compound & space group & case & expt. & theory & remark & result \\
\hline
Sc3P2Te & P63/mmc & - & - & r²SCAN, from the optical spectrum & - & plasma frequency of the conduction electrons 3.02 eV \\
Mg3Nb2O8 & Cmce & interstitial O (O(i)), in the growth that favours it most & - & r²SCAN with HSE06 band edges & - & formation energy at the VBM for charge state +2 -0.59 eV; formation energy at the VBM for charge state +1 0.27 eV; formation energy at the VBM for charge state 0 2.56 eV; formation energy at the VBM for charge state -1 5.59 eV; formation energy at the VBM for charge state -2 8.79 eV \\
AgZrSnS4 & Imma & - & - & r2SCAN meta-GGA & - & Ag 4d partial density of states at the Fermi level per eV per Ag atom 0.035; Zr 4d partial density of states at the Fermi level per eV per Zr atom 0.74; Sn 5s partial density of states at the Fermi level per eV per Sn atom 0.56; Sn 5p partial density of states at the Fermi level per eV per Sn atom 0.030; S 3p partial density of states at the Fermi level per eV per S atom 0.19 \\
Ca2LaPt & Pnma & - & - & r2SCAN meta-GGA & - & net magnetic moment μ 0.1 μB per atom \\
PdPt4 & C2/m & at 8 GPa & - & OFR2 & - & V/N 15 Å^3/atom \\
Cd2AsBr & I-42d & - & - & HISS & - & elastic stiffness constant C13 30.01 GPa; elastic stiffness constant C33 53.26 GPa; elastic stiffness constant C44 14.83 GPa; Voigt-Reuss-Hill Poisson ratio ν_VRH 0.360 \\
Ba2EuNbO6 & C2/c & - & - & HSE06 hybrid DFT & - & optical dielectric constant 4.31; refractive index n 2.08; n_max − n_min 0.013; electronic zero-frequency reflectivity R(0) 0.122; electronic contribution to the polarizability 19.4 Å³ per formula unit \\
La4N2Se2S & C2/m & - & - & r2SCAN meta-GGA & - & stiffness matrix element C44 14.6 GPa; stiffness matrix element C55 13.4 GPa; stiffness matrix element C66 43.0 GPa; stiffness matrix element C15 -1.0 GPa; stiffness matrix element C25 -8.3 GPa; stiffness matrix element C35 3.2 GPa \\
Rb2SrPaTe4 & P2/m & - & - & r²SCAN+rVV10 shifted to the HSE06 gap & - & theoretical blueshift of the absorption onset from the bandgap 1.10 eV; optical absorption edge at 10 μm⁻¹ (direct transitions only) 3.69 eV; direct absorption coefficient at 589 nm 0.18 per μm; ideal PCE at 0.5 μm absorber thickness (direct transitions only) 7.9 % \\
TlSCN & Pbcm & - & - & r2SCAN meta-GGA & - & stiffness matrix element C11 36.9 GPa; stiffness matrix element C12 21.7 GPa; stiffness matrix element C13 14.7 GPa; stiffness matrix element C22 38.3 GPa; stiffness matrix element C23 14.4 GPa; stiffness matrix element C33 23.5 GPa \\
C26H39Cl2N2O4Sc & C2 & - & - & r²SCAN+rVV10 & - & hull distance 182 meV/atom; cohesive energy 4.60 eV atom⁻¹; calculated density 1.45 g/cc \\
FrIrO3 & P63/mmc & Ir-193 Mossbauer data & - & r2SCAN meta-GGA & - & δ(Ir) relative to metallic Ir 0.06 mm/s \\
Cu2CdGeSe4 & Pmn21 & Li on the Cd site (Li(Cd)), in the growth that favours it most & - & r²SCAN with HSE06 band edges & - & formation energy at the VBM for charge state 0 0.63 eV; formation energy at the VBM for charge state -1 0.68 eV \\
Pd12CuSn3 & P4/mmm & - & - & r2SCAN meta-GGA & - & number of 5p electrons per tin atom in filled states 2.4; occupied Sn 5p band centre relative to EF -4.25 eV \\
Sc3Ni8Pd & R3m & - & - & r²SCAN + SOC & - & orbital moment per Pd atom (M ∥ c) 0.005 μB; mL(Pd) with spins along the a direction 0.006 μB \\
Tm2OS2 & P21/c & (001) surface, outermost layer S, subsurface S and O, from the bulk band edges & - & r2SCAN meta-GGA & 4f levels left out & E_vac − E_CBM 3.4 eV \\
Sc6RhAl5 & Cmmm & - & - & r2SCAN meta-GGA & - & DOS(EF) 0.35 per eV per atom \\
NbCo9Al2 & P4/mmm & - & - & r²SCAN + SOC & - & total spin magnetisation (μ₀M_spin) 1.15 T \\
VFeBeGa & F-43m & 57Fe Mössbauer spectrum & - & r2SCAN meta-GGA & - & isomer shift (IS) at the Fe site relative to α-Fe -0.05 mm/s; ΔEQ(Fe) -0.02 mm/s; principal EFG component Vzz at the Fe site -0.13 ×10²¹ V/m²; asymmetry parameter of the electric field gradient at Fe 0.00 \\
Y2S2Se & Immm & - & - & PET-OMat-S+D3(BJ) (machine-learned potential) & - & lowest optical-branch frequency at the BZ center (negative for an imaginary mode) 52.55 cm^-1; isotropic average of the lattice thermal conductivity tensor at room temperature 6.614 W/mK; direction-averaged lattice contribution to the thermal conductivity at room temperature with every element isotopically pure 6.670 W/mK \\
BaZnF4 & Cmc21 & Ba vacancy & - & r²SCAN with HSE06 band edges & further charges may be stable & zero-phonon line (ZPL) for electron capture at q = -1 4.90 eV; Franck–Condon shift for electron capture at charge -1 1.71 eV; mean phonon energy of the q → q − 1 electron-capture transition with q = -1 60 meV; lower-bound Huang-Rhys factor for capture of an electron by the defect with charge -1 28.4; classical nonradiative multiphonon (NMP) barrier for electron capture in charge state -1 1.49 eV; emission peak energy for radiative electron capture in charge state -1 3.19 eV \\
cubic Laves phase LaRu2 & - & - & - & r2SCAN meta-GGA & - & lightness in the CIE L*a*b* color space 85; a* value 3; b* 8; CIELAB chroma 9 \\
LaPdBi & F-43m & - & a = 6.82 Å & GGA-PBE & - & a-axis lattice constant 6.956 angstrom \\
Pm-3m Fe4N(100) on I41md NbAs(001) & - & - & - & r²SCAN+rVV10 & - & shortest nearest-neighbor distance across the interface 2.50 angstrom \\
MnB4 & Pnnm & +0.75% uniaxial strain along [100] & - & GGA-PBEsol & - & theoretical VBM–CBM gap 0.0 eV \\
CaMg2Bi2 & P-3m1 & Te on Bi's site & - & HSE06 hybrid DFT & further charges may be stable & trap level Et − Ev (1+/0) 1.12 eV; trap depth Ec − Et (1+/0) 0.00 eV \\
Ca2CrSbO6 & P21/m & - & - & r²SCAN+U & - & average frequency weighted by the Ca partial VDOS 221 cm^-1; average frequency weighted by the Cr partial VDOS 298 cm^-1; average frequency weighted by the Sb partial VDOS 252 cm^-1; average frequency weighted by the O partial VDOS 435 cm^-1 \\
Fe5PtPdNi3 & Amm2 & (010) surface, 3.6 Å film & - & GGA-PBEsol & - & DOS near EF (about ±0.2 eV) 0.954 states/eV per atom; highest spin moment of any atom 3.014 μB \\
MgCdZnSe3 & R3m & - & - & SevenNet-l3i5+D3(BJ) (machine-learned potential) & - & elastic stiffness constant C44 11.30 GPa; Voigt-Reuss-Hill Poisson ratio ν_VRH 0.375; longitudinal wave speed cL in a polycrystal 3.846 km s⁻¹; shear sound speed (polycrystalline) 1.718 km s⁻¹; Debye temperature from elastic constants 195.3 K \\
W2CrRh9 & P4/mmm & - & - & r²SCAN + SOC & - & orbital moment per W atom (M ∥ c) -0.012 μB; mL(W) with spins along the a direction -0.014 μB \\
Sr2Pt7GaP3 & I-4m2 & - & - & r2SCAN meta-GGA & - & V/N 17 Å^3/atom \\
CaSbF5 & P21/c & 121Sb Mössbauer spectrum & - & r2SCAN meta-GGA & - & Sb Mössbauer isomer shift with respect to InSb -7.11 mm/s; e²qQ for Sb 12.86 mm/s; principal EFG component Vzz at the Sb site -29.3 ×10²¹ V/m²; asymmetry parameter of the electric field gradient at Sb 0.19 \\